amorphous Si45Al32P23 oxide / r2SCAN+rVV10 (remark: a learned potential made the glass) / lattice vibrational entropy at room temperature: 1.72 k_B per atom / E_ZPE: 102 meV atom⁻¹
strontium platinum germanide SrPt2Ge [Pnma, #62] / DFT (r2SCAN) / convex hull distance ΔE_hull: 69 meV atom⁻¹ / cohesive energy of the solid: 5.08 eV/atom / DOS(E_F): 0.36 per eV per atom / unrenormalized Sommerfeld coefficient γ_0: 3.36 mJ/(mol K²) / crystallographic density D_x: 11.49 g cm⁻³ / formation energy per atom including spin-orbit coupling: -0.780 eV/atom
zirconium diiodide (ZrI2) [P63/mmc, #194] / a learned potential, harmonic, on a structure that the potential relaxed and DFT didn't / ω_upper/ω_lower of the lowest phonon gap (MLIP, 1 if none): 1.33 / zero-point vibrational energy (ZPVE) from a machine-learning interatomic potential: 25.1 meV atom⁻¹ / harmonic lattice entropy at 298 K from ML force field phonons: 116.1 J/(mol K)
hafnium nitride (HfN) [P63/mmc, #194] / DFT (r2SCAN) / lowest optical-branch frequency at the BZ center (negative for an imaginary mode): 130.6 1/cm / mean linear thermal expansivity at room temperature: 6.007 ppm/K / in-plane (⊥ c) coefficient of linear thermal expansion at room temperature: 5.492 ppm/K / linear expansion coefficient α_∥c at room temperature: 7.036 ppm/K / mode-averaged Grüneisen parameter at room temperature: 1.823 / isobaric heat capacity at room temperature: 39.44 J/(mol K); vs lab value: HfN (Fm-3m): linear thermal expansion coefficient = 6.9 10⁻⁶/K (293 to 1373 K, porosity 3.1%), heat capacity = 40.4 J/(mol K); HfN (fcc, Fm-3m): linear thermal expansion coefficient = 6.9 10⁻⁶/K
MgCu8Ga3 [P3m1] / DFT (r2SCAN) / convex hull distance ΔE_hull: 118 meV atom⁻¹ / cohesive energy of the solid: 3.47 eV/atom / DOS(E_F): 0.26 per eV per atom / unrenormalized Sommerfeld coefficient γ_0: 7.2 mJ/(mol K²) / crystallographic density D_x: 7.78 g cm⁻³
Ge3SiO8 [P2/m, #10] / PET-OMAD-S (machine-learned potential) / lowest optical-branch frequency at the BZ center (negative for an imaginary mode): 147.4 1/cm / mean linear thermal expansivity at room temperature: 5.630 ppm/K / mode-averaged Grüneisen parameter at room temperature: 1.273 / isobaric heat capacity at room temperature: 201.4 J/(mol K) / absolute entropy at 298.15 K: 158.0 J/(mol K)
Ta2VFe [P4/mmm], (110) surface, 6.5 Å film / PBEsol+DMFT / coefficient of the T-linear term in the electronic heat capacity: 25.668 mJ/(mol K²)
Sc-Au-Zn-Ga compound Sc4Au2ZnGa [R-3m, #166] / DFT (r2SCAN) / convex hull distance ΔE_hull: 26 meV atom⁻¹ / cohesive energy of the solid: 4.10 eV/atom / DOS(E_F): 0.63 per eV per atom / unrenormalized Sommerfeld coefficient γ_0: 11.84 mJ/(mol K²) / crystallographic density D_x: 7.70 g cm⁻³ / formation energy per atom including spin-orbit coupling: -0.708 eV/atom
Ca-Pt compound Ca13Pt2 [P-1, #2] / DFT (r2SCAN) / convex hull distance ΔE_hull: 9 meV atom⁻¹ / cohesive energy of the solid: 2.90 eV/atom / DOS(E_F): 0.87 per eV per atom / unrenormalized Sommerfeld coefficient γ_0: 30.6 mJ/(mol K²) / crystallographic density D_x: 2.60 g cm⁻³ / formation energy per atom including spin-orbit coupling: -0.322 eV/atom
Ba-Mg-Ag-Al compound Ba2Mg6AgAl [R-3m, #166] / DFT (r2SCAN) / convex hull distance ΔE_hull: 70 meV atom⁻¹ / cohesive energy of the solid: 2.17 eV/atom / DOS(E_F): 0.46 per eV per atom / unrenormalized Sommerfeld coefficient γ_0: 10.9 mJ/(mol K²) / crystallographic density D_x: 3.10 g cm⁻³
tin telluride (SnTe) [Cmcm, #63] / r2SCAN+rVV10 / convex hull distance ΔE_hull: 26 meV atom⁻¹ / cohesive energy of the solid: 3.24 eV/atom / DOS(E_F): 0.009 per eV per atom / unrenormalized Sommerfeld coefficient γ_0: 0.04 mJ/(mol K²) / crystallographic density D_x: 6.46 g cm⁻³ / formation energy per atom including spin-orbit coupling: -0.244 eV/atom; vs lab value: SnTe (Fm-3m): cohesive energy = 568 kJ/mol (heats of formation), formation enthalpy = -60.7 kJ/mol (298 K); SnTe (β, cubic, Fm-3m): density = 6.445 g/cm³
strontium calcium iridium oxide Sr3CaIrO6 [R-3c, #167] / DFT (r2SCAN) / vibrational contribution to the entropy at 50 K: 16 J/(mol K) / vibrational contribution to the entropy at 100 K: 66 J/(mol K) / vibrational contribution to the entropy at 200 K: 170 J/(mol K) / vibrational contribution to the entropy at 298 K: 255 J/(mol K) / vibrational contribution to the entropy at 600 K: 429 J/(mol K) / vibrational contribution to the entropy at 1000 K: 565 J/(mol K)
Sc6Ru5Ag [Immm] / a learned potential, harmonic, on a structure that the potential relaxed and DFT didn't / ω_upper/ω_lower of the lowest phonon gap (MLIP, 1 if none): 1 / zero-point vibrational energy (ZPVE) from a machine-learning interatomic potential: 33.9 meV atom⁻¹ / harmonic lattice entropy at 298 K from ML force field phonons: 367 J/(mol K)
Nb11Si2.2Te18.3O68.5 glass / r2SCAN+rVV10 (remark: a learned potential made the glass) / lattice vibrational entropy at room temperature: 2.61 k_B per atom / E_ZPE: 68.3 meV atom⁻¹
zirconium tantalum carbide Zr2TaC2 [C2/c, #15] / DFT (r2SCAN) / Cv (T = 50 K): 16.0 J/(mol K) / Cv (T = 100 K): 46.0 J/(mol K) / Cv (T = 200 K): 79.5 J/(mol K) / Cv (T = 298 K): 97.5 J/(mol K) / Cv (T = 600 K): 116.5 J/(mol K) / Cv (T = 1000 K): 121.5 J/(mol K)
mercury cadmium telluride HgCd7Te8 [F-43m, #216] / r2SCAN+rVV10 / equilibrium volume at room temperature: 34.78 Å^3/atom / crystal density (300 K): 5.99 g cm⁻³ / static bulk modulus: 43 GPa / bulk modulus at 0 K: 42 GPa / bulk modulus at room temperature: 42 GPa / constant-pressure heat capacity at room temperature: 390 J/(mol K)
tantalum cobalt boride Ta2Co6B [Fm-3m, #225] / r2SCAN, quasi-harmonic to first order, at constant pressure, with the electrons' part, if any / r2SCAN-calculated heat capacity Cp at room temperature: 200.7 J/(mol K)
Na2UTe3 [C2/m] / r2SCAN+rVV10 / convex hull distance ΔE_hull: 0.0 meV atom⁻¹ / cohesive energy of the solid: 3.76 eV/atom / DOS(E_F): 0.19 per eV per atom / unrenormalized Sommerfeld coefficient γ_0: 2.70 mJ/(mol K²) / crystallographic density D_x: 5.80 g cm⁻³ / formation energy per atom including spin-orbit coupling: -1.150 eV/atom
La6O5N [C2/m, #12] / DFT (r2SCAN) / convex hull distance ΔE_hull: 1 meV atom⁻¹ / cohesive energy of the solid: 6.39 eV/atom / DOS(E_F): 0.42 per eV per atom / unrenormalized Sommerfeld coefficient γ_0: 11.8 mJ/(mol K²) / crystallographic density D_x: 7.42 g cm⁻³
zirconium platinum antimonide Zr3Pt4Sb4 [I-42m, #121] / DFT (r2SCAN) / vibrational contribution to the entropy at 50 K: 45 J/(mol K) / vibrational contribution to the entropy at 100 K: 144 J/(mol K) / vibrational contribution to the entropy at 200 K: 300 J/(mol K) / vibrational contribution to the entropy at 298 K: 403 J/(mol K) / vibrational contribution to the entropy at 600 K: 590 J/(mol K) / vibrational contribution to the entropy at 1000 K: 728 J/(mol K)
Mg-Cu-Zn compound MgCu15Zn4 [P4/mmm, #123] / DFT (r2SCAN) / convex hull distance ΔE_hull: 14 meV atom⁻¹ / cohesive energy of the solid: 3.37 eV/atom / DOS(E_F): 0.27 per eV per atom / unrenormalized Sommerfeld coefficient γ_0: 12.6 mJ/(mol K²) / crystallographic density D_x: 8.50 g cm⁻³
Al21.9Mg9.7Si6.9B2O59.4 glass / r2SCAN+rVV10 (remark: a learned potential made the glass) / lattice vibrational entropy at room temperature: 1.66 k_B per atom / E_ZPE: 92.5 meV atom⁻¹
magnesium aluminum sulfide MgAl5S8 [F-43m, #216] / DFT (r2SCAN) / convex hull distance ΔE_hull: 76 meV atom⁻¹ / cohesive energy of the solid: 4.31 eV/atom / DOS(E_F): 0.17 per eV per atom / unrenormalized Sommerfeld coefficient γ_0: 5.6 mJ/(mol K²) / crystallographic density D_x: 2.67 g cm⁻³
Ti2NiIrCu2Ga2 [P-4m2, #115] / DFT (r2SCAN) / convex hull distance ΔE_hull: 77 meV atom⁻¹ / cohesive energy of the solid: 4.81 eV/atom / DOS(E_F): 0.62 per eV per atom / unrenormalized Sommerfeld coefficient γ_0: 11.60 mJ/(mol K²) / crystallographic density D_x: 9.50 g cm⁻³ / formation energy per atom including spin-orbit coupling: -0.483 eV/atom
Cs-Au-Ga compound Cs3Au3Ga [C2/m, #12] / DFT (r2SCAN) / convex hull distance ΔE_hull: 40 meV atom⁻¹ / cohesive energy of the solid: 2.48 eV/atom / DOS(E_F): 0.38 per eV per atom / unrenormalized Sommerfeld coefficient γ_0: 6.30 mJ/(mol K²) / crystallographic density D_x: 6.85 g cm⁻³ / formation energy per atom including spin-orbit coupling: -0.300 eV/atom
Fe-doped Au2Al (Fe on 8/16 Au sites) / DFT (r2SCAN) / volumetric change from elements to compound: -4.56 % / formation enthalpy: -0.268 eV/atom / signed distance to the convex hull of competing phases (negative if stable): 0.0013 eV/atom
Tl2SiSe3 [P-1, #2] / r2SCAN+rVV10 / Cv (T = 50 K): 82.2 J/(mol K) / Cv (T = 100 K): 111.0 J/(mol K) / Cv (T = 200 K): 132.6 J/(mol K) / Cv (T = 298 K): 140.4 J/(mol K) / Cv (T = 600 K): 147.0 J/(mol K) / Cv (T = 1000 K): 148.8 J/(mol K)
niobium iron boride Nb2FeB2 [Cmmm, #65] / DFT (r2SCAN) / convex hull distance ΔE_hull: 54 meV atom⁻¹ / cohesive energy of the solid: 6.61 eV/atom / DOS(E_F): 0.32 per eV per atom / unrenormalized Sommerfeld coefficient γ_0: 3.80 mJ/(mol K²) / crystallographic density D_x: 7.58 g cm⁻³
Y4Rh2Pd [R-3m] / DFT (r2SCAN) / convex hull distance ΔE_hull: 31 meV atom⁻¹ / cohesive energy of the solid: 5.27 eV/atom / DOS(E_F): 0.46 per eV per atom / unrenormalized Sommerfeld coefficient γ_0: 7.63 mJ/(mol K²) / crystallographic density D_x: 6.92 g cm⁻³
Fe5CoAu2N2 [I4/mmm] / PBEsol+DMFT / coefficient of the T-linear term in the electronic heat capacity: 291.0 mJ/(mol K²)
iron tetraboride (FeB4) [Immm, #71] / PBEsol+DMFT / coefficient of the T-linear term in the electronic heat capacity: 2.250 mJ/(mol K²); vs lab value: FeB4 (Pnnm): Sommerfeld coefficient = 10.2 mJ/(mol K²) (from the specific heat)
Fe4AlGe [Pmc21] / DFT (r2SCAN) / convex hull distance ΔE_hull: 49 meV atom⁻¹ / cohesive energy of the solid: 4.45 eV/atom / DOS(E_F): 0.43 per eV per atom / unrenormalized Sommerfeld coefficient γ_0: 6.12 mJ/(mol K²) / crystallographic density D_x: 7.20 g cm⁻³